Crystal & Symmetry & Case & Method & Remark & Result & experimental value \\
\hline
HfCuIn & Immm, no. 71 & - & GGA-PBEsol & - & lowest ω_opt(Γ) (< 0 if imaginary) 17.40 cm-1 & - \\
Rb3CdNi2F9 & P-3m1, no. 164 & - & r2SCAN+U & - & energy above hull (E_hull) 0.0 meV/atom; mass per unit volume 4.97 g/cm³ & - \\
KPbSnCl5 & C2/c, no. 15 & - & r2SCAN+rVV10 & - & calculated band gap E_g 3.2 eV & - \\
Pd4Ag2Au5 & P-1 & - & r²SCAN & - & elastic modulus c45 -11.9 GPa; elastic modulus c46 -6.3 GPa; elastic modulus c56 3.2 GPa & - \\
AcCl3 & P6_3/m, no. 176 & interstitial copper atom (Cu_i) & r2SCAN+rVV10 with HSE06 band edges & further charges may be stable & transition level ε(+2/+1) measured from the VBM 1.22 eV; transition level ε(+2/+1) measured down from the CBM 5.15 eV; transition level ε(+1/-1) measured from the VBM 5.46 eV; transition level ε(+1/-1) measured down from the CBM 0.91 eV & - \\
Sr2ZnHfS5 & Cmc2_1, no. 36 & - & r²SCAN & - & hole effective mass along c 0.78 m₀; a-axis hole mass m_h,a 1.0 m₀; m_h* along b 1.7 m₀ & - \\
Mg2CdZnSe4 & I-42m & - & r2SCAN+rVV10 & - & square root of the c-axis mean-square displacement (MSD) of Mg at 298 K 0.122 angstrom; rms vibrational amplitude of magnesium in a direction perpendicular to c at 298 K 0.123 angstrom; square root of the c-axis mean-square displacement (MSD) of Cd at 298 K 0.138 angstrom; rms vibrational amplitude of cadmium in a direction perpendicular to c at 298 K 0.130 angstrom; square root of the c-axis mean-square displacement (MSD) of Zn at 298 K 0.122 angstrom; rms vibrational amplitude of zinc in a direction perpendicular to c at 298 K 0.123 angstrom & - \\
La2Pd6Sn & P-3m1, no. 164 & (10-11) surface plane, 15.4 Å film & PET-OMAD-S (machine-learned potential) & - & surface formation energy 1.2 J/m2 & - \\
Ba3MgNb2O9 & P6_3/mmc, no. 194 & - & r²SCAN & - & atomic volume 14 Å^3/atom & Ba3MgNb2O9 (P-3m1): volume = 13.64 Å³/atom (diffraction) \\
WAlGe & I4mm, no. 107 & - & r²SCAN & - & mean Bader charge on tungsten atoms -0.99 e; mean Bader charge on aluminum atoms 1.70 e; mean Bader charge on germanium atoms -0.71 e & - \\
CoB (210)/SrSnO3 (101) interface & - & - & r2SCAN+rVV10 & - & shortest film–substrate distance 1.39 angstrom; interface dipole barrier 0.460 eV & - \\
Mg3LuTi2N3O3 & C2/m, no. 12 & - & r2SCAN+D3(BJ) & - & average DOS within approximately ±0.4 eV of the Fermi level 0.290 states/eV per atom & - \\